DFT results

According to HSE06+BSE, RbLiO [F-43m] has an optical transition energy (median) of 5.088 eV.
At the HSE06 + spin-orbit coupling level, holes in hexagonal Rb$_{2}$GeSi$_{3}$O$_{9}$ [P6$_{3}$/m] shows a maximum S²σ/τ at 300 K of 13 ×10¹⁰ W/(m K² s), a maximum S²σ/τ at 600 K of 23 ×10¹⁰ W/(m K² s) and a maximum S²σ/τ at 900 K of 27 ×10¹⁰ W/(m K² s).
According to r2SCAN+rVV10, amorphous Si$_{79}$H$_{21}$ (at.%, mass density 2.302 g cm⁻³) (remark: a learned potential made the glass) has an isochoric specific heat capacity from harmonic phonons at 100 K of 0.304 J/g·K, an isochoric specific heat capacity from harmonic phonons at 150 K of 0.472 J/g·K, an isochoric specific heat capacity from harmonic phonons at 200 K of 0.609 J/g·K, an isochoric specific heat capacity from harmonic phonons at 250 K of 0.711 J/g·K, an isochoric specific heat capacity from harmonic phonons at 300 K of 0.784 J/g·K and an isochoric specific heat capacity from harmonic phonons at 400 K of 0.878 J/g·K.
According to r2SCAN, monoclinic CrFe$_{3}$Si$_{4}$ [P2$_{1}$] has a cell volume per atom of 11.3 Å³/atom.
According to PBEsol+DMFT, ScMoSnN [P-6m2] has a largest local d moment surviving at long times in the paramagnet of 0.145 μ_B, a maximum short-time (τ = 0) d-shell moment of 1.741 μ_B and a quasi-particle mass in units of the bare band mass of 1.120.
At the r2SCAN level, monoclinic Y$_{3}$FeSe [P2$_{1}$/m] shows a number of electrons in occupied 4d states per Y atom of 2.1, an Y 4d-band center vs. E$_{F}$ (occupied states) of -1.84 eV, a number of electrons in occupied 3d states per Fe atom of 6.7, a Fe 3d-band center vs. E$_{F}$ (occupied states) of -2.46 eV, a number of electrons in occupied 4p states per Se atom of 4.7 and a Se 4p-band center vs. E$_{F}$ (occupied states) of -4.64 eV.
Experiment gives MgMoO4 (C2/m) a band gap of 4.97 eV (single crystal, optical absorption edge). According to HSE06, β-MgMoO$_{4}$ [C2/m] has a computed E$_{g}$^dir of 5.23 eV.
According to r2SCAN+rVV10, rhombohedral NaPmIn$_{2}$I$_{6}$ [R3] has an energy separation between the two highest valence bands of 0.11 eV.
At the r2SCAN level, PuNbO6 [R-3] shows a m*$_{DOS}$ (electrons) of 2.6 m₀, a N$_{c}$ at 300 K of 1.1e+20 cm^-3, an E(next same-spin CB) − E(lowest CB) of 0.00 eV, an effective mass (holes) of 2.0 m₀, a m$_{dh}$* of 7.0 m₀ and an effective density of states in the valence band at 300 K of 4.6e+20 cm^-3.
At the r2SCAN level, orthorhombic Y$_{3}$Ga$_{4}$Al$_{4}$ [Immm] shows an average Bader volume of Y of 16.7 Å^3, an average Bader volume of Ga of 26.9 Å^3 and an average Bader volume of Al of 15.3 Å^3.
At the CCSD(T) embedded in RPA+ level, Al$_{\mathrm{i}}$ migration in α-quartz SiO$_{2}$ (3+ charge state) (remark: this method missed its lab check) shows an energy barrier to migration along [0 0 1] of 0.18 eV.
At the r2SCAN + spin-orbit coupling level, rhombohedral BiScS$_{3}$ [R3c] (remark: The undoped crystal's own electrons and holes change the coefficient by 10 μV/K or more up to 10¹⁸ per cm³ at 900 K, and the second set's often at heavier doping and lower temperature too. Those values hang on the gap, and on giving electrons and holes the same relaxation time. r2SCAN usually makes a gap too narrow. HSE06 gives these bands a gap of 1.61 eV) shows a 600 K intrinsic carrier concentration of 1.5e+15 cm^-3 and a 900 K intrinsic carrier concentration of 1.4e+17 cm^-3.
According to r2SCAN+rVV10, triclinic YPSe$_{3}$S [P$\bar{1}$] has a B$_{0}$ of 24 GPa.
At the r2SCAN+rVV10 level, the (110) surface of FeC6H2O4N2·2H2O [P-1] (ending in O over 2 H) shows a μ$_{loc}$ (topmost Fe atoms) of 3.46 μ_B.
According to r2SCAN, tetragonal YbRu$_{2}$P$_{2}$ [I4/mmm] has a cell volume per atom of 15.6 Å³/atom.
At the r2SCAN level, the (010) face of orthorhombic Rb$_{2}$NiAuO$_{4}$ [Amm2] shows a ΔE_H$_{2}$O* (r2SCAN) of -0.86 eV, a ΔE_NH$_{3}$* (r2SCAN) of -0.50 eV and a H$_{2}$O adsorption energy minus NH$_{3}$ adsorption energy with the r2SCAN meta-GGA functional of -0.365 eV.
According to r2SCAN, KEu(SO4)2 [P-1] has a heat of formation of -2.12 eV/atom.
At the r2SCAN level, PuGa2 [P6/mmm] shows a ρλ along the worst axis of 17.8 ×10⁻¹⁶ Ω m² and a spin polarization of the current of 13 %.
At the r2SCAN level, cubic MgHfIrPd [F$\bar{4}$3m] shows a cell volume per atom of 16.5 Å³/atom.
At the r2SCAN level, orthorhombic Sc$_{2}$RhCuAl$_{4}$ [Amm2] shows a B$_{0}$ of 112 GPa.
According to r2SCAN+rVV10, hexagonal WSe$_{2}$ [P$\bar{6}$m2] has a C$_{11}$ of 201 GPa, a C$_{12}$ of 44.1 GPa, a C$_{13}$ of 13.6 GPa, a C$_{33}$ of 40.9 GPa and a C$_{44}$ of 9.1 GPa.
According to r2SCAN, monoclinic NaGaH$_{3}$BP$_{2}$O$_{10}$ [C2/c] (remark: has imaginary modes) has an ε$_{∞}$ of 2.62, a refr. index of 1.62, a birefringence magnitude of 0.045, a reflectance in the transparent region below the gap of 0.056, an electronic polarizability volume of 14.3 Å³ per formula unit and a maximum polar-mode LO frequency ω$_{LO}$ of 3569 cm^-1.
According to r2SCAN + spin-orbit coupling, electrons in Ba5BiSbO2 [P4/mmm] (remark: The undoped crystal's own electrons and holes change the coefficient by 10 μV/K or more up to 10¹⁸ per cm³ at 600 K and up to 10¹⁹ at 900 K, and the second set's often at heavier doping and lower temperature too. Those values hang on the gap, and on giving electrons and holes the same relaxation time. r2SCAN usually makes a gap too narrow. HSE06 gives these bands a gap of 0.52 eV) has a Seebeck coefficient at 300 K and a carrier concentration of 1e+18 cm⁻³ of -329 uV/K, a Seebeck coefficient at 300 K and a carrier concentration of 1e+19 cm⁻³ of -153 uV/K and a Seebeck coefficient at 300 K and a carrier concentration of 1e+20 cm⁻³ of -48 uV/K.
In experiments on MoS2 (P63/mmc), the thermal conductivity is 52 W/(m K) (in the basal plane, 298 K, few-layer, laser-power-dependent Raman). At the r2SCAN+D4 level, rhombohedral MoS$_{2}$ (temperature: 300) shows a lattice thermal conductivity along the most conductive direction at 300 K (BTE, r2SCAN) of 101.35 W/m-K, an average lattice thermal conductivity κ$_{L}$ at 300 K without isotope scattering (Boltzmann transport equation, r2SCAN) of 80.73 W/m-K, a r2SCAN BTE 4ph share of heat-carrying phonon scattering at T = 300 K of 2.1 %, a thermal-conductivity-weighted median phonon mean free path at 300 K from r2SCAN BTE calculations of 148.8 nm, a r2SCAN-BTE κ$_{l}$ ∥ a at 300 K of 101.35 W/m-K and a r2SCAN lattice thermal conductivity κ$_{L}$ in the b direction at 300 K from the phonon Boltzmann equation of 101.35 W/m-K.
At the HSE06 level, trigonal BiRhTeO$_{6}$ [P$\bar{3}$1c] shows a computed E$_{g}$^dir of 2.71 eV, a computed band gap with SOC of 2.36 eV and a computed SOC-corrected minimum direct gap of 2.46 eV.
At the r2SCAN level, Sr2Pb3O8 [C2/m] shows a C$_{44}$ of 39.0 GPa, a C$_{55}$ of 43.3 GPa, a C$_{66}$ of 20.9 GPa, a C$_{15}$ of -3.9 GPa, a C$_{25}$ of -3.6 GPa and a C$_{35}$ of -12.3 GPa.
At the r2SCAN level, the (01$\bar{1}$2) face of rhombohedral Cd$_{3}$TeO$_{6}$ [R$\bar{3}$] shows a surface energy γ of 0.97 J/m².
At the r2SCAN level, orthorhombic CaTiO$_{3}$ [Cmcm] shows an average electron effective mass of 0.79 m₀.
According to r2SCAN+U, orthorhombic Na$_{2}$NiVF$_{7}$ [Imma] has a ratio of bulk modulus to shear modulus of 1.86, a longitudinal wave speed c$_{L}$ of 5.68 km/s, a shear wave velocity of 3.18 km/s, an average acoustic velocity of 3.54 km/s, a Debye temperature of 454 K and a minimum lattice thermal conductivity κ$_{min}$ of 1.2 W/m-K.
According to r2SCAN, marcasite FeS$_{2}$ [Pnnm] (at 4 GPa) has a computed minimum direct energy gap of 1.694 eV.
According to DD-RSH-CAM, a H interstitial defect (H$_{\mathrm{i}}$) in triclinic Li$_{4}$WO$_{5}$ [P$\bar{1}$] (remark: further charges may be stable) has a donor level (+1/0) above E$_{v}$ of 4.92 eV, a donor level (+1/0) below E$_{c}$ of 1.72 eV, an acceptor level (0/-1) above E$_{v}$ of 6.62 eV and an acceptor level (0/-1) below E$_{c}$ of 0.02 eV.
According to r2SCAN+rVV10, Ra2HfS4 [I4/mmm] has an energy separation between the two highest valence bands of 0.00 eV.